In the lab, CaCl2·4H2O (P-1) shows a formation enthalpy of -480.2 kcal/mol for CaCl2(H2O)4, or -1.388 eV/atom (single crystal, 298 K). Within r2SCAN+rVV10, CaCl2·4H2O (P-1) is found to have a heat of formation of -1.45 eV/atom.
Within r²SCAN, AlNi5Mg2B2 (P4/mbm) is found to have a magnetic moment per atom of 0.04 Bohr magnetons per atom.
Within r2SCAN+rVV10, Ba5Te4S (Immm) is found to have a bandgap pressure coefficient α_P of -58.6 meV/GPa, a theoretical bandgap volume deformation potential α_V of 2.00 eV, a theoretical logarithmic volume derivative of the minimum direct bandgap of 2.08 eV and a bulk modulus B of 34.2 GPa.
AlBiO3 (P4mm) (at 20 gigapascals) was studied in GGA-PBEsol, where its lowest optical phonon frequency at Γ (imaginary shown as negative) equals -58.68 cm^-1.
Within HSE, Au2Zr (I4/mmm) (lattice fixed to that of NbAu2) is found to have a lowest optical phonon frequency at Γ (imaginary shown as negative) of 89.16 cm^-1.
Mo2TlO2Cl7 (Pmmn) was studied in r2SCAN+U+rVV10, where its B/G ratio equals 1.80, its longitudinal sound velocity equals 2.69 km s⁻¹, its transverse acoustic velocity equals 1.52 km s⁻¹, its mean sound speed equals 1.69 km s⁻¹, its Debye temperature T_D equals 174 K and its minimum lattice thermal conductivity κ_min equals 0.38 W/m·K.
Within LDA, NiMoW2 (P4/mmm) is found to have a DOS within ~0.2 eV of E_F of 0.790 states/eV per atom and a Fermi velocity averaged over the Fermi surface of 5.432 10⁵ m/s.
In experiments on SnS0.8Se0.2 (alloy, orthorhombic, Pnma), the smallest direct gap is 1.2 eV (film, UV-Vis transmission). Sn5SeS4 (C2/m) was studied in HSE, where its theoretical E_gap with SO coupling equals 0.16 eV.
Within r2SCAN+SOC, AlHg2AgSe4 (I-42m) (remark: The undoped crystal's own electrons and holes change the coefficient by 10 μV/K or more up to 10¹⁹ per cm³ at 600 K and up to 10²⁰ at 900 K, and the second set's often at heavier doping and lower temperature too. Those values, of which some even have their sign reversed, hang on the gap, and on giving electrons and holes the same relaxation time. r2SCAN usually makes a gap too narrow. HSE06 gives these bands a gap of 0.93 eV) is found to have a thermopower S (undoped, a direction, 300 K) of -565 uV/K, a thermopower S (undoped, a direction, 600 K) of -265 uV/K, a thermopower S (undoped, a direction, 900 K) of -176 uV/K, an intrinsic S_cc(300 K) of -538 uV/K, an intrinsic S_cc(600 K) of -255 uV/K and an intrinsic S_cc(900 K) of -170 uV/K.
K6NbTlAs4 (Pnma) was studied in r2SCAN+rVV10, where its hull distance equals 0.0 meV per atom, its crystal binding energy relative to isolated atoms equals 2.87 eV/atom, its crystallographic density D_x equals 3.74 g/cm3 and its spin-orbit-corrected formation energy per atom equals -0.628 eV/atom.
Within MS-B86bl, Sn4Ga2In5 (C2/m) is found to have a DOS within ~0.4 eV of E_F of 0.450 states/eV per atom.
Within r2SCAN+rVV10, C25H27N3O4 (P1) is found to have an electron effective mass for density of states calculations of 8.1 m0, an effective density of states at the conduction band edge at 300 K of 5.8e+20 cm⁻³, an energy separation to the next conduction band of 1.35 eV, an effective mass of holes of 6.0 m0, a m_dh* of 6.1 m0 and a valence band effective density of states N_v at 300 K of 3.8e+20 cm⁻³.